Simulation summary

At the r2SCAN level, RhPtZn4Si2 [#187] shows a distance between the nearest platinum and silicon atoms of 2.36 angstrom, a distance between the nearest rhodium and silicon atoms of 2.36 angstrom, a distance between the nearest rhodium and zinc atoms of 2.60 angstrom and a distance between nearest zinc atoms of 2.68 angstrom.

According to HSE06, Pt2CuS4 [#2] has a theoretical widest DOS gap near the Fermi level EF of 0.955 eV and a theoretical E_LUMO − E_HOMO of 0.955 eV.

At the r2SCAN+D3(BJ) level, Zn replacing Al (ZnAl) (8-fold site) in Y3ScAl4 [#123] (sublattice concentration 1/16) (remark: doubtful: it includes the strain energy of another functional's geometry) shows a substitution energy of -0.03 eV.

According to r2SCAN+rVV10, a film of SrPd2 (111) on SiC2N4 (111) has a smallest cross-interface atomic separation of 2.43 angstrom.

According to r2SCAN+rVV10, Sr8N4S [#216] has a B/G ratio of 4.74, a longitudinal sound velocity vL of 3.88 km s⁻¹, a shear-wave speed cs of 1.57 km s⁻¹, a Debye-averaged speed of sound of 1.78 km s⁻¹, a Debye characteristic temperature of 176 K and a minimum lattice thermal conductivity κ_min of 0.43 W/m·K.

At the r2SCAN level, the (112) surface of ScPtSi2 [Pnma] shows a surface energy σ of 1.56 J m-2.

According to r2SCAN+rVV10, Ba2CdBiSb [Cmc21] has a distance between the nearest cadmium and antimony atoms of 2.92 angstrom, a distance between the nearest cadmium and bismuth atoms of 3.12 angstrom and a distance between the nearest barium and antimony atoms of 3.39 angstrom.

At the r2SCAN+rVV10 level, GaTe [#160] (remark: without LO-TO splitting) shows a highest Γ-point phonon frequency of 287 cm⁻¹. Experimentally, GaTe (C2/m) has a highest zone-centre phonon of 284 cm⁻¹ (Raman scattering).